Calculated properties

Crystal; Symmetry; System; Method; Remark; Result; measured
cubic LiF; No. 225; -; HSE06@PBE; -; calculated band gap 11.4 eV; band gap = 14.2 eV
orthorhombic NaLiCdO2; No. 24; -; r²SCAN; -; atomic volume 13 Å³ per atom; -
zinc-blende ZnTe; -; at 2 GPa; GGA-PBEsol; -; "Hill shear modulus 24.29 GPa; Hill Young's modulus EH 64.29 GPa; stiffness matrix element C11 81.18 GPa; stiffness matrix element C12 50.35 GPa; stiffness matrix element C44 32.95 GPa"; "ZnTe (F-43m): Young's modulus = 61 GPa (literature aggregate value); ZnTe (F-43m) at ambient pressure: shear modulus = 23.4 GPa, C11 = 71.3 GPa (300 K), C12 = 40.7 GPa (300 K); ZnTe (cubic, F-43m) at ambient pressure: C44 = 30.8 GPa"
monoclinic LiBaYSe3; No. 11; -; HSE; -; calculated band gap 2.2 eV; -
rhombohedral CrBr3; -; double counting: following, kelvin: 600; PBEsol+DMFT at 600 K, paramagnetic; -; "DMFT band gap in the paramagnetic phase 1.6 eV; largest screened local moment along one axis from paramagnetic DMFT 3.1 Bohr magnetons; maximum DMFT instantaneous local moment √⟨m_z²⟩ 3.31 Bohr magnetons"; CrBr3 (R-3): optical gap = 1.48 eV (1.6 K, photoluminescence)
NiSi; Pmmn; (100) surface, 10.4 Å film; GGA-PBEsol; -; surface energy per unit area 1.8 J/m^2; -
GaSe, doped with 10^17.45 cm⁻³ Mg, grown at 750 °C with anion share 1; -; -; r2SCAN; in holes, at the solubility limit; log10 of the doping limit per cubic centimeter 16.20; -
RaSeO3; Pm-3m; -; r2SCAN+rVV10; -; magnetization M 0.0 Bohr magnetons per atom; -
trigonal SrCd2As2; No. 164; (10-11) face, t_film = 10.2 Å; GGA-PBEsol; -; VBM depth below vacuum 3.9 eV; -
LaNiO3; R-3c; -; r²SCAN; -; magnetization M 0.2 Bohr magnetons per atom; -
tetragonal CaBr2; No. 141; -; r2SCAN+rVV10; -; "mass per unit volume 3.26 g/cm^3; energy above the convex hull of competing phases 35 meV atom⁻¹; atomisation energy per atom 3.99 eV atom⁻¹"; CaBr2 (Pnnm): density = 3.35 g/cm³ (298 K), cohesive energy = 3.719 eV per atom
Al2PAs; P3m1; -1.2% biaxial strain in the (11-20) plane; GGA-PBEsol; without LO-TO splitting; highest phonon wavenumber at q = 0 (without LO–TO splitting) 423 cm⁻¹; -
GeSb2S4; -; nanosheet, bilayer, 0° twist, S atop S; DFT-LDA; -; adhesion energy between the two layers 0.127 J/m^2; -
rhombohedral AgNO3; No. 167; -; DFT-LDA; -; harmonic average of the effective mass of holes over crystal directions 2.163 m_e; -
double perovskite Sr2YTaO6; -; -; r²SCAN; -; magnetization M 0.0 Bohr magnetons per atom; -
rhombohedral KCdSb3O6; No. 146; -; G0W0@r2SCAN; -; "smallest direct energy gap from single-shot GW with r²SCAN orbitals and eigenvalues 3.03 eV; minimum direct gap minus fundamental gap from G0W0 on top of r2SCAN 0.00 eV"; -
monoclinic CaCeBi2O6; No. 10; -; r²SCAN; -; "mass per unit volume 6.89 g/cm^3; energy above the convex hull of competing phases 56 meV atom⁻¹; atomisation energy per atom 5.14 eV atom⁻¹"; -
hexagonal MoNbAlC; No. 187; -; SevenNet-l3i5 (machine-learned potential); without LO-TO splitting; highest phonon wavenumber at q = 0 (without LO–TO splitting) 522 cm⁻¹; -
rhombohedral CdSi(BO3)2; No. 148; -; r²SCAN; -; magnetization M 0.0 Bohr magnetons per atom; -
InSe; -; nanosheet; GGA-PBEsol; -; wavenumber of the lowest-lying optical phonon at the Brillouin zone centre (negative if imaginary) 36.47 cm⁻¹; -
trigonal RhPtSb2; No. 164; (10-10) face; learned potential, on a structure that it relaxed and DFT didn't; -; "machine-learning force field (MLFF) adsorption energy ΔE_ads of C at a geometry relaxed only with the MLFF 4.12 eV; adsorption energy of CH3 predicted by a machine-learned interatomic potential on its own optimized structure, with no DFT optimization 0.75 eV; E_ads(C) − E_ads(CH3) (ML potential energies and geometry, not DFT-relaxed) 3.36 eV"; -
tetragonal MoCoAgCu; No. 119; in the MoCoNiCu lattice; revPBE; -; magnetization M 0.0 Bohr magnetons per atom; -
Nb2CrB6; P6/mmm; double counting: fixed, kelvin: 600; PBEsol+DMFT at 600 K with a fixed double counting, paramagnetic; -; "band gap of the paramagnetic state from DMFT 0.0 eV; DMFT local moment m_loc on long timescales 1.7 Bohr magnetons; instantaneous local moment (DFT+DMFT) 2.47 Bohr magnetons"; -
tetragonal Ba2HfZrO6; No. 123; N incorporated on the O sublattice (next to 2 Hf), on 1 of 18 sublattice sites; GGA-PBEsol; -; "calculated largest spacing between adjacent energy levels near the Fermi level 2.166 eV; calculated E_gap (HOMO-LUMO) 0.310 eV"; -
Cu3VSe4; I-43m; -; DFT-LDA; doubtful: it includes the strain energy of another functional's geometry; formation energy 0.1 eV atom⁻¹; -
tetragonal Rb2BaOs2O7; No. 139; -; r²SCAN; -; "mass per unit volume 7.60 g/cm^3; atomisation energy per atom 5.02 eV atom⁻¹"; -
triclinic Cu3BeI5; No. 1; -; r2SCAN+rVV10; -; "mass per unit volume 5.36 g/cm^3; energy above the convex hull of competing phases 28 meV atom⁻¹; atomisation energy per atom 2.93 eV atom⁻¹"; -
monoclinic SrSbH; No. 11; -; r2SCAN+rVV10; -; atomic volume 26 Å³ per atom; -
Lu2NiCd; Fm-3m; -; GGA-PBE; -; "mass per unit volume 10.11 g/cm^3; energy above the convex hull of competing phases 111 meV atom⁻¹; atomisation energy per atom 3.74 eV atom⁻¹; electronic density of states at the Fermi level N(EF) 0.62 per eV per atom"; -
GeScSbSe4; R3m; sheet, 2 layers; PBE+D3(BJ); -; cleaving energy 0.4 J/m^2; -
orthorhombic LiFeO2; No. 71; -; r2SCAN+U; -; calculated band gap 2.4 eV; -
cubic BAs; No. 216; ε_biax = +2.4% in the (110) plane; GW (G0W0@PBE); -; calculated minimum vertical band gap 3.611 eV; unstrained BAs (zinc blende, F-43m): smallest direct gap = 4.12 eV (300 K, spectroscopic ellipsometry)